Simulation summary

We ran LDA on ilmenite-type CuVO₃ [R3̄] (+4.5% strain along the [0001] axis, no transverse cell relaxation) and found that its calculated E_g (direct) is 0.780 eV.
We ran SCAN0 on Sr₃In₂O₅Se [P4/mmm] and found that its calculated E_g (direct) is 3.008 eV.
We ran HISS+SOC on WO3 [Pm-3m] (+6.75% shear strain between [001] and [110]) and found that its calculated E_g (direct) is 3.070 eV, its ΔE vs. the undeformed cell is 15.89 meV/atom and its shear stress is 5.681 GPa. Experimentally, unstrained WO3 (P21/c) has a smallest direct gap of 3.5 eV (direct optical gap, photoelectrochemical).
When a thin (112̄0)-oriented layer of KIrS₂ (~11 Å thick, indexed on the ordered crystal's axes) is calculated with HSE06, the calculated E_g (direct) is 1.405 eV.
We ran SCAN0 on Hg₂Zn₄S₅Se [R3m] and found that its calculated E_g (direct) is 2.380 eV.
We ran r2SCAN+SOC on the (001) surface of Pb3S2I2 [C2/m] (16.2 Å film) and found that its calculated E_g (direct) is 1.401 eV.
When In₂BiSbS₆ [Pmn2₁] (+1.5% biaxial strain parallel to (100), zero out-of-plane strain) is calculated with RS-DDH, the calculated E_g (direct) is 2.586 eV.
We ran HSE06 on Al5P3As2 [Imm2] and found that its calculated E_g (direct) is 2.028 eV.
When ordered Sn₀.₂₅Si₀.₃₇₅Ge₀.₃₇₅ [Pm] (uniaxially strained by +2% along [001]) is calculated with ωB97X, the calculated E_g (direct) is 4.834 eV.
When ordered Ga₀.₅Al₀.₅N [P3m1] is calculated with MN15, the calculated E_g (direct) is 5.990 eV.
We ran HLE17 on C₁₀H₈As₃O₆Nb [C2] and found that its calculated E_g (direct) is 1.876 eV.
When MgZnO2 [I-42d] is calculated with PBEsol, the calculated E_g (direct) is 1.934 eV. In experiments on MgZnO2 (alloy, P63mc), the band gap is 4.5 eV (film).